DFT results

We ran r2SCAN+rVV10 on C6H2CdN2O4 (space group No. 14) and found that its enthalpy of formation is -0.55 eV per atom.

When Cs2(OH)Br (space group No. 11) is calculated with r2SCAN+rVV10 shifted to the HSE06 gap, the direct-transition absorption onset at α = 1 × 10⁴ cm⁻¹ is 5.31 eV, the computed absorption onset relative to the band gap is 0.32 eV, the direct-transition absorption onset at α = 10 × 10⁴ cm⁻¹ is 6.24 eV, the direct contribution to the absorption coefficient at 589 nm is 0.00 per μm and the photovoltaic efficiency limit of a 0.5 μm film from direct optical transitions is 0.0 %.

We ran DFT-PBEsol on scheelite-type LuVO4 (space group No. 88) (biaxially strained by +0.5% in the (110) plane) and found that its lowest optical-branch frequency at the BZ center (negative for an imaginary mode) is 109.2 cm⁻¹, its one-third of the trace of the high-frequency dielectric tensor is 5.316 and its long-wavelength index of refraction (isotropic average) is 2.306.

When holes in SrCaZnN2 (space group No. 107) is calculated with HSE06+SOC, the thermopower at 300 K for a doping level of 1e+18 cm⁻³ is 598 μV K⁻¹, the thermopower at 300 K for a doping level of 1e+19 cm⁻³ is 402 μV K⁻¹, the thermopower at 300 K for a doping level of 1e+20 cm⁻³ is 218 μV K⁻¹ and the thermopower at 300 K for a doping level of 1e+21 cm⁻³ is 67 μV K⁻¹.

When a neutral F-site vacancy in RbHgGaF6 (space group No. 149) (supercell size: 27 atoms) is calculated with HISS, the computed widest band gap in the vicinity of the Fermi level is 3.330 eV, the computed energy gap between occupied and unoccupied states is 1.911 eV, the net spin magnetization integrated over the cell is 1 μB and the largest local spin magnetic moment μ_spin is 0.325 μB.

We ran DFT (r2SCAN) on Na2AgUS4 (space group No. 10) and found that its electron effective mass m_n* (density of states) is 5.8 m₀, its electron effective density of states (Nc) at 300 K is 3.5e+20 cm^-3, its gap to the next-higher conduction band in the same spin channel is 0.04 eV, its hole mass is 0.91 m₀, its m*_DOS,h is 2.6 m₀ and its effective density of states in the valence band at 300 K is 1.1e+20 cm^-3.

When ScCu4P2 (space group No. 166) is calculated with DFT (r2SCAN), the fraction of daylight transmitted by a 10-nm-thick film is 27 %, the bandwidth of hyperbolic dispersion is 0.14 eV and the ⟨ε_2^inter⟩ (800–2500 nm) is 14.

We ran DFT (r2SCAN) on Ca2AlGeAs (space group P21/m) and found that its B/G ratio is 1.82, its P-wave velocity V_P is 5.09 km s⁻¹, its shear wave velocity is 2.86 km s⁻¹, its average speed of sound is 3.19 km s⁻¹, its Debye temperature T_D is 326 K and its amorphous limit of the lattice thermal conductivity is 0.71 W/(m K).

When the Fm-3m NdSe(100)/F-43m ZnTe(100) interface is calculated with r2SCAN+rVV10, the shortest distance across the interface is 3.04 angstrom and the interfacial dipole shift is -1.56 eV.

We ran hybrid DFT (HSE06) on a vanadium dopant on a Ta site in Ta2O3(TeO3)2 (space group No. 14) (crystallographic site 4e, x/a = 0.37, y/b = 0.0, z/c = 0.6) and found that its (−/2−) double acceptor level above the valence band is 3.07 eV, its (−/2−) double acceptor level below the conduction band is 1.61 eV, its (2−/4−) transition level above the valence band is 4.49 eV and its (2−/4−) transition level below the conduction band is 0.18 eV.

We ran r2SCAN+rVV10 and r2SCAN on WSe2 (space group No. 186) and found that its maximum longitudinal piezoelectric coefficient e_33* is 0.04 C/m2, its maximum longitudinal piezoelectric strain constant is 0.9 pC/N, its maximum piezoelectric strain constant in shear is 1.1 pC/N, its absolute value of the hydrostatic piezoelectric charge coefficient is 0.8 pC/N, its largest longitudinal piezoelectric voltage constant is 17.0 mV m/N and its (k_t²)_max is 0.1 %.

When Ni3Co3Te2O16 (space group No. 8) is calculated with r2SCAN+U, the worst-axis ρ_0λ is 240 ×10⁻¹⁶ Ω m² and the current spin polarization is 100 %.

When Cr6AlSi (space group No. 200) is calculated with DFT (r2SCAN), the N_3d(E_F) of Cr in states/(eV·Cr atom) is 0.49, the N_3p(E_F) of Al in states/(eV·Al atom) is 0.12 and the N_3p(E_F) of Si in states/(eV·Si atom) is 0.11.

We ran WC on AlCu (space group No. 191) (under uniaxial strain of +2.4% in the [1-100] direction) and found that its average DOS within approximately ±0.2 eV of the Fermi level is 0.304 states/eV per atom.

We ran r2SCAN+rVV10 on Sr6SeS5 (space group No. 12) and found that its electron effective mass m_n* (density of states) is 1.0 m₀, its electron effective density of states (Nc) at 300 K is 2.6e+19 cm^-3, its energy of the next conduction band above the lowest one is 0.63 eV, its hole mass is 0.93 m₀, its m*_DOS,h is 1.8 m₀ and its effective density of states in the valence band at 300 K is 6.3e+19 cm^-3.

When Sr2Sb2O2S3 (space group No. 12) is calculated with DFT (r2SCAN), the computed spin-orbit-corrected direct band-gap energy is 1.39 eV. When Sr2Sb2O2S3 (P21/c) is measured, the band gap is 2.44 eV (powder, diffuse reflectance).

We ran hybrid DFT (HSE06) on a (11-20) slab of RbLiRhF6 (space group No. 149) (film thickness 10.5 Å) and found that its magnetic moment per atom is 0.11 μB/atom.

We ran hybrid DFT (HSE06) on Li2NpO4 (space group No. 62) and found that its computed bandgap energy is 3.69 eV.

We ran SevenNet-0 (machine-learned potential) on Ni4BC (space group No. 187) (superlattice with a 1 + 1 repeat) and found that its enthalpy of formation is 0.17 eV per atom.

When ZrSc3Co8Al4 (space group No. 221) is calculated with HSE12s, the average DOS within approximately ±0.4 eV of the Fermi level is 0.375 states/eV per atom and the largest local spin magnetic moment μ_spin is 1.887 μB.

When a (001) slab of BaAuSn3 (space group No. 107) (terminated by half a plane of Ba, with Sn beneath) is calculated with DFT (r2SCAN), the WF is 2.77 eV.

We ran r2SCAN+U on MnSeO4 (space group No. 62) (at a temperature of 300 K) and found that its cutoff frequency for 50% of the phonon heat transport in 100 nm grains is 64 cm⁻¹ and its cutoff frequency for 90% of the phonon heat transport in 100 nm grains is 225 cm⁻¹.

When ordered Ba3Sb0.5P1.5 (space group No. 11) is calculated with r2SCAN+rVV10, the cell volume per atom is 39.8 Å3/atom.

When a (11-20) slab of LuCuSi (space group No. 194) (film thickness 4.1 Å) is calculated with hybrid DFT (HSE06), the E_vac − E_CBM is 3.60 eV.